Computed values

C15 TaV2 in Fd-3m by DFT-LDA => average volume per atom 14.2 Å³ per atom [experiment: volume = 15.29 Å³/atom (diffraction)]
ordered Cd0.75Zn0.25S in P-43m, H in an interstitial position, in the growth limit that most favours this defect by r2SCAN with HSE06 band edges => midgap formation energy 1.27 eV
Lu2Hf2O5Se2 in I4/mmm by DFT (PBEsol) (remark: without LO-TO splitting) => maximum zone-center phonon frequency (no LO-TO splitting) 846 cm^-1
Cs2Ce2PaSe6 in C2/m by r2SCAN+rVV10 => n-type DOS effective mass 16 m_e, effective density of states in the conduction band at 300 K 1.6e+21 cm^-3, energy distance to the next-lowest conduction band with the same spin orientation 0.00 eV, exchange splitting between the conduction band minima of the two spin channels 0.15 eV, effective hole mass for density of states calculations 14 m_e, effective density of states for holes at T = 300 K 1.3e+21 cm^-3
a-Y0.6Al0.4O0.91N0.39 deposited on Si by dielectric-dependent PBE0 (remark: a learned potential made the glass; this method failed its lab check) => calculated band-gap energy of the gate insulator 4.288 eV
Sn4SiGe5 in Imm2, -3% biaxial strain in the (010) plane, other dimensions held by DFT (PBEsol) => DOS within ~0.2 eV of EF 0.090 states/eV per atom, E(ε) − E(0) 20.81 meV per atom, direction-averaged in-plane stress σip (positive for tension) -4.380 GPa
amorphous Si30Te50Se20 by r2SCAN+rVV10 (remark: a learned potential made the glass) => cv (harmonic, 500 K) 0.274 J g⁻¹ K⁻¹, cv (harmonic, 600 K) 0.277 J g⁻¹ K⁻¹
Mg2CdZn2S5 in I-4m2 by r2SCAN meta-GGA => calculated direct gap Eg,dir 2.814 eV
MgZr2O5 in Cmcm, (001) surface, ending in O over ZrO, from the bulk band edges by HSE06 hybrid DFT => conduction band minimum below the vacuum level 1.37 eV
Mg2Rh5PtB2 in P4/mbm by r2SCAN meta-GGA => D(EF) 0.74 per eV per atom
Ag2Ga2Se3Te in C2 by r2SCAN meta-GGA => E_f -0.48 eV per atom
RuRh2Au in P4/mmm by r2SCAN meta-GGA => elastic constant C11 449 GPa, elastic constant C12 128 GPa, elastic constant C13 178 GPa, elastic constant C33 331 GPa, elastic constant C44 108 GPa, elastic constant C66 96.4 GPa